* Na3CeSc2S6 in C2/m: r²SCAN Sc-site V$_{zz}$ 0.29 ×10²¹ V/m², Sc-site field-gradient asymmetry parameter 0.43, Sc quadrupolar coupling constant C$_{Q}$ (absolute value) 1.52 MHz, maximum scandium nuclear quadrupole resonance (NQR) frequency 0.319 MHz
* Cs3Rb3NiF8 in R-3m: r²SCAN+U hull distance 59 meV atom⁻¹, ρ 4.04 g cm⁻³
* ZnGa2SnAs4 in I-4: HSE computed band gap 0.85 eV
* RbCuAm2S4 in No. 63: r²SCAN plasma energy ħω_p 1.34 eV, root mean square (RMS) electron velocity on the Fermi surface 1.69 ×10⁵ m/s, ρ$_{0λ}$ product 50.4 ×10⁻¹⁶ Ω m², smallest principal plasma frequency 0.88 eV, largest principal plasma frequency 1.71 eV, ρ$_{0λ}$ along the best axis 33.9 ×10⁻¹⁶ Ω m²
* Tm-123 (TmBCO), (011) slab, a half layer of Ba termination above O: r²SCAN work function 4.04 eV
* C15b YMgNi$_{4}$: r²SCAN volume-specific absorption cross-section σ$_{abs}$/V of a small sphere in H₂O (400–700 nm) 22 μm²/μm³, volume-specific absorption cross-section σ$_{abs}$/V of a small sphere in H₂O (700–1350 nm) 4.0 μm²/μm³
* TaGe$_{2}$ in P6$_{2}$22, No. 180: r²SCAN volume per atom 16.0 Å³/atom [observed: volume 15.79 Å³/atom (diffraction)]
* Rb$_{4}$PbO$_{4}$ in P$\bar{1}$, No. 2: r²SCAN high-frequency dielectric constant 3.00, ε$_{ionic}$ 5.28, RI 1.73, birefringence Δn 0.032, reflectance in the transparent region below the gap 0.072, electronic polarisability 20.1 Å³ per formula unit